HfTi2Ni9 (R-3m) by PBE => calculated density 9.10 g cm⁻³, ΔE vs. competing phases 17 meV atom⁻¹, cohesive energy (E_coh) 5.47 eV/atom, D(EF) 0.27 per eV per atom
CsAu3P6 (P2/m) by r²SCAN => calculated density 6.11 g cm⁻³, ΔE vs. competing phases -32 meV atom⁻¹, cohesive energy (E_coh) 3.45 eV/atom
α-CsReO4 (I41/amd) by r2SCAN+rVV10 => average volume per atom 21 Å³/atom
GeSe, 2D sheet, two layers, turned 180°, Ge over a hollow by LDA => adhesion energy between the two layers 0.216 J m-2
ordered RbI0.25Cl0.75 (Pm-3m) by PBEsol => double refraction (ne − no) 0.000
K4CdZnS4 (I222) by r2SCAN+rVV10 => formation energy -1.2 eV/atom
3R-AgFeO2 by r2SCAN+U+rVV10 => calculated density 6.58 g cm⁻³, ΔE vs. competing phases -24 meV atom⁻¹ [experimental value: density = 6.39 g/cm³ (delafossite, single crystal, Berman balance in toluene)]
RbBiCo2O5 (Cmc21) by r2SCAN+rVV10 => calculated density 6.19 g cm⁻³, ΔE vs. competing phases 134 meV atom⁻¹, cohesive energy (E_coh) 4.40 eV/atom
NaAgF4 (I4/mcm) by r2SCAN+rVV10 => calculated density 4.46 g cm⁻³, ΔE vs. competing phases -97 meV atom⁻¹, cohesive energy (E_coh) 3.22 eV/atom [experimental value: density = 4.23 g/cm³ (KBrF4 type, powder, X-ray density)]
HfZr2S (P-6m2) by r²SCAN => net magnetic moment μ 0.0 μB per atom
Lu3Hf4Nb3O20 (P-1) by PBEsol => net magnetic moment μ 0.0 μB per atom
Na3Mn2O5 (P-1), gap: HSE06, wavelength: 589, thickness: 500 by an independent-particle absorption spectrum (r2SCAN+U, shifted to HSE06's gap) => calculated optical absorption edge minus bandgap 0.49 eV, polarization anisotropy of the absorption onset 0.20 eV, α at λ = 589 nm 0.00 per μm, theoretical maximum solar cell efficiency for a film 500 nm thick 9.3 %, 589 nm refractive index 2.30, birefringence at a wavelength of 589 nm 0.196
willemite-II Si3N4 (I-43d) by PBEsol => εs 10 [experimental value: Si3N4 (amorphous): static permittivity = 7.5]
MnB2O4 (P21) by r2SCAN+U => calculated direct band gap 4.29 eV
half-Heusler ScNiSb by HSE06 => calculated lowest direct band-gap energy E_dir 1.661 eV
WZ AlAs by SCAN => average volume per atom 23 Å³/atom [experimental value: AlAs (F-43m): volume = 22.67 Å³/atom (diffraction)]
MgScTe2 (P-3m1) by r²SCAN => calculated density 5.18 g cm⁻³, cohesive energy (E_coh) 3.71 eV/atom, D(EF) 0.54 per eV per atom
Y2O3 (R-3c) by r²SCAN => formation energy -3.8 eV/atom [experimental value: Y2O3 (cubic, Ia-3): formation enthalpy = -455.4 kcal/mol (298 K)]
CsFeO2 (P41212) by r2SCAN+U => largest site-resolved magnetic moment 3.67 μB, saturation magnetic polarisation Js 0.00 T, E(lowest non-FM order) − E(FM) -354.8 meV per magnetic atom [experimental value: CsFeO2 (Pbca): ordered moment = 3.9 μB (for Fe, neutron powder diffraction)]
Al9Si (P4/m) by r²SCAN => formation energy 0.1 eV/atom
O3-NaRhO2 by WC => calculated lowest direct band-gap energy E_dir 1.334 eV [experimental value: band gap = 1.8 eV (298 K, UV-vis diffuse reflectance)]
Hg2GeO4 (Fddd), 2D sheet, 1 layer by PBE+D3(BJ) (remark: doubtful) => cleavage energy 0.8 J m-2
Nb3Al2C (P4132) by r²SCAN => formation energy -0.6 eV/atom
LiBGeO4 (I-4), at 3 GPa by PBEsol => lattice parameter a 4.466 angstrom, lattice parameter c 6.835 angstrom, calculated density 3.761 g cm⁻³, mean nearest-neighbour distance 1.581 angstrom, shortest B nearest-neighbour distance 1.472 angstrom, longest B–neighbour distance in the first coordination sphere 1.472 angstrom [experimental value: LiBGeO4 (I-4) at ambient pressure: a = 4.502, c = 6.901 Å (single crystal, single-crystal XRD)]